DFT results

When Ge1 O6 Si1 Sn1 (space group P312) is calculated with HSE06, the calculated lowest direct bandgap is 4.369 eV, the shear modulus (VRH average) is 145.9 GPa, the modulus of elasticity (Hill average) is 367.0 GPa, the second-order elastic constant C11 is 481.3 GPa, the second-order elastic constant C12 is 177.1 GPa and the second-order elastic constant C13 is 150.3 GPa. We ran r2SCAN on Cu2 Ge1 S1 Se2 Te1 Zn1 (space group P1) and found that its theoretical density is 5.453 g cm⁻³, its mean distance to the closest neighbouring atom is 2.358 Å, its lattice parameter along the a axis is 5.616 Å, its b is 5.619 Å, its lattice parameter c is 6.854 Å and its mean nearest-neighbour (NN) distance of sulfur for a coordination number of 4 is 2.307 Å. We ran r2SCAN with the coupling to phonons on Ba2 In3 Pd1 (space group Cm) and found that its linear specific heat coefficient γel (r2SCAN, incl. any SOC correction) is 4.82 mJ/(mol K²). We ran r2SCAN on BaCo2Ge2 (space group I4/mmm) and found that its largest atomic magnetic moment is 1.30 Bohr magnetons, its Js is 0.00 T, its magnitude of the spin polarization at the Fermi level is 0.00 % and its energetic preference for ferromagnetism over the lowest-lying alternative ordering is -26 meV per magnetic atom. When wurtzite-derived Mg2PN3 is calculated with r2SCAN, the electron–phonon contribution to dE_g/dT near 300 K (r2SCAN phonons, no thermal expansion) is -0.520 meV/K. We ran r2SCAN on Mn1 Te4 Ti1 (space group C2/m) (P = 8 GPa) and found that its calculated Eg is 0.0 eV. We ran r2SCAN on Co1 Cu2 (space group Cmcm) and found that its resistivity–mean free path product along the worst axis is 18.0 ×10⁻¹⁶ Ω m². When Na6 O1 Te2 (space group P-3m1) is calculated with r2SCAN, the average electron effective mass is 0.25 m₀. We ran r2SCAN with HSE06 band edges on Li on Zn's site in Cu2ZnSnSe3S (space group P1) and found that its ε(−1/0) − Ev is 0.03 eV and its Ec − ε(−1/0) is 0.87 eV. We ran r2SCAN+rVV10 on the point defect As_O (next to 2 Ge and 1 Si) in Ge1 O4 Si1 (space group Cmmm) (substitution level 1/32) and found that its substitutional energy is 10.4 eV. When Cd1 Mg1 P4 Sn2 (space group I-4) is calculated with r2SCAN+D3(BJ)-ATM, the lowest optical phonon frequency at Γ (imaginary shown as negative) is 71.44 cm⁻¹, the direction-averaged optical dielectric constant is 9.154 and the directionally averaged long-wavelength refractive index is 3.026. We ran r2SCAN on SrCa4P8 (space group C2/m) and found that its G-modulus is 39.7 GPa, its Young's modulus E is 95.8 GPa, its Poisson ratio (ν) is 0.21, its theoretical density is 2.74 g cm⁻³, its bulk modulus B is 54.4 GPa and its universal anisotropy factor AU is 0.25. When Tl2SrO4 (space group Pnma) is calculated with r2SCAN, the first-neighbor distance r(Tl–O) is 2.16 Å and the first-neighbor distance r(Sr–O) is 2.57 Å. When Au1 C2 K1 (space group P4/mmm) is calculated with evGW@r2SCAN, the calculated Eg is 4.2 eV. When hexagonal lanthana (space group P-3m1) is calculated with HSE06, the volume is 16 Å³ per atom. Experimentally, La2O3 (Ia-3) has a volume of 18.62 Å³/atom (diffraction). We ran r2SCAN on B7 Li5 O14 Rb2 (space group Ama2) and found that its electron density-of-states effective mass is 0.62 m₀, its 300 K effective density of conduction-band states NC is 1.2e+19 cm⁻³, its ΔE to next CB is 0.15 eV, its effective mass (holes) is 9.1 m₀, its density-of-states mass md* for holes is 8.6 m₀ and its effective density of states in the valence band at 300 K is 6.3e+20 cm⁻³.